First-principles data

When the (110) facet of Ba2ZnSi2O7 (C2/c) is calculated with band alignment in G0W0 (on r2SCAN's bands) (remark: about 2.9 eV less on a face of like energy), the surface ionisation energy by G0W0 at the most stable face is 8.58 eV.
When chalcomenite (CuSeO3·2H2O) is calculated with HSE, the sizes of the largest moments within atomic spheres (Cu) is 0.77 μB.
We ran r²SCAN on Na2MgCl4 (Pbam) (at 300 K) and found that its median free path (heat carriers) is 3.9 nm, its median speed (heat carriers) is 2.3 km/s and its median lifetime (heat carriers) is 1.8 ps.
When Ge6SiC (P3m1) (-1.5% biaxial strain in the (0001) plane) is calculated with HISS, the density of states within about 0.2 eV of the Fermi level is 0.040 states/eV per atom, the energy relative to the unstrained cell is 6.187 meV/atom and the mean in-plane stress, positive in tension is -3.524 GPa.
When Zr2Co2Zn3 (C2/m) is calculated with r²SCAN, the volume is 15 Å³/atom.
When La3ScO6 (R-3) is calculated with HSE, the formation energy is -3.6 eV/atom.
When GdNiBC (P4/nmm) is calculated with r²SCAN, the mean Bader charge (Gd) is 1.76 e, the mean Bader charge (Ni) is -0.12 e, the mean Bader charge (B) is 0.51 e and the mean Bader charge (C) is -2.14 e.
We ran r²SCAN on BaSr4Mg (P4/mmm) and found that its colour CIELAB (L*) is 81, its colour CIELAB (a*) is 3, its colour CIELAB (b*) is 10 and its colour CIELAB (C*) is 10.
When SmSF (P4/nmm) is calculated with mTASK, the calculated band gap is 0.0 eV. When it is measured, the band gap is 2.53 eV (optical absorption edge).
When Ca2MnCl6 (Pnnm) is calculated with r2SCAN+U+rVV10, the effective density of valence states at 300 K is 6.7e+20 per cm³, the distance to the next valence band of its spin is 0.00 eV and the distance to the valence top of the other spin is 0.88 eV.
When Sc8TiGa2 (C2/m) is calculated with r²SCAN, the resistivity times mean free path along worst axis is 68.3 ×10⁻¹⁶ Ω m².
When osmium-189 Mössbauer spectra of Sr6Os2ON6 (R-3) is calculated with r²SCAN, the isomer shift against a source of ¹⁸⁹Ir (Os) is -2.60 mm/s.
We ran r²SCAN on La2RhCu3Sb4 (P-4m2) and found that its permittivity at 633 nm (ε1) is -1.8 and its permittivity at 633 nm (ε2) is 17.
We ran r²SCAN on Cu3Ru4O12 (Im-3) and found that its magnetic moment is 0.4 μB/atom.
We ran r²SCAN on Sr2Pd3AlGe4 (P-4m2) and found that its permittivity at 633 nm (ε1) is -5.6 and its permittivity at 633 nm (ε2) is 10.
We ran r2SCAN+rVV10 on Ba2SbCl (Pnma) and found that its volume is 39 Å³/atom.
When BaAg2TiTeS2Se (P1) is calculated with SevenNet-l3i5 (machine-learned potential), the formation energy is -1.0 eV/atom.
When RhPt2Zn6 (C2/m) is calculated with r²SCAN, the elastic constant (C44) is 68.7 GPa, the elastic constant (C55) is 45.4 GPa, the elastic constant (C66) is 84.7 GPa, the elastic constant (C15) is 29.0 GPa, the elastic constant (C25) is -13.2 GPa and the elastic constant (C35) is -10.5 GPa.
When Ag2MgGeTe4 (Pmn21) (temperature: 900, bands: hse06, carriers: holes, doping: 19) is calculated with AMSET without the carriers' screening of phonons (r2SCAN's bands fitted to HSE06's, with spin-orbit coupling), the Seebeck coefficient with 10¹⁹ holes per cm³ at 900 K by AMSET is 385 μV/K.
When KZn4(BO3)3 (P2/c) is calculated with r²SCAN, the field gradient Vzz (K) is 3.10 ×10²¹ V/m², the field gradient's asymmetry (K) is 0.36, the quadrupole coupling size (K) is 4.52 MHz and the highest NQR line (K) is 2.31 MHz.
When calcite-type cadmium carbonate is calculated with r²SCAN, the isochoric specific heat at 298 K is 0.464 J/(g K).
We ran r²SCAN on Au4Ga2Sn5 (C2/m) and found that its shear modulus is 12.0 GPa, its Young's modulus is 34.1 GPa, its Poisson ratio is 0.42, its density is 10.2 g/cm³, its hydrostatic bulk modulus is 64.7 GPa and its universal anisotropy index is 7.1.
We ran PBEsol+DMFT on FeZn (P4/mmm) and found that its largest lasting moment of a d shell in the paramagnet is 1.874 μB and its largest instantaneous moment of a d shell is 2.313 μB.
When V_Li in Li4SrP2 (R-3m) (site 6c at 0 0 0.43, in the growth that favours it most) is calculated with r2SCAN with HSE06 band edges, the formation energy with Fermi level in mid gap is 0.55 eV.